Computed values

- CdCuSi in P63/mmc: PET-MAD-S 1.6 (machine-learned potential) E_form 0.25 eV per atom
- Y2(BO3)Cl3 in P-62m: r²SCANh atomic volume 14.9 Å^3/atom
- WSeICl2 in Immm: HSE06 calculated smallest direct band-gap energy Eg,dir 1.91 eV
- Na2MgBeH6 in Fm-3m: r2SCAN atomic volume 9.1 Å^3/atom
- AgIn3 in P-6m2: optB88-vdW (remark: doubtful) Fermi velocity averaged over the Fermi surface 10.24 10⁵ m/s
- TiAgGa2 in P-6m2: PBEsol E_form -0.24 eV per atom
- Ba3GeO in Imma: HSE06 net magnetic moment μ 0.00 μB per atom
- β-silver gallium oxide: r2SCAN highest hole effective mass in any crystal direction 10.49 m₀, vertical energy spacing from the valence band edge to the next band below 0.11 eV, minimum CB to CB+1 separation ΔE_min around the CBM 3.77 eV, minimum splitting between the top two valence bands near the VBM 0.00 eV
- Rb2PdO2 in Immm: PBEsol net magnetic moment μ 0.00 μB per atom
- LaSF in P4/nmm, +3% biaxial strain in the (001) plane: PBE0@PBE calculated minimum direct band gap 3.447 eV [measured: unstrained LaSF (P4/nmm): band gap 2.8 eV (optical absorption edge)]
- LaMn3Rh4O12 in Im-3: PBEsol+DMFT at 600 K smaller of the magnetic-ion shares of the valence and conduction band edge states in DMFT, taken as 0 when no gap exists or a wide band sets it 4 %, mean long-time local moment on manganese in dynamical mean-field theory 4.0 Bohr magnetons
- MgZnSe2 in P3m1: PBEsol orientationally averaged refractive index in the long-wavelength limit 2.445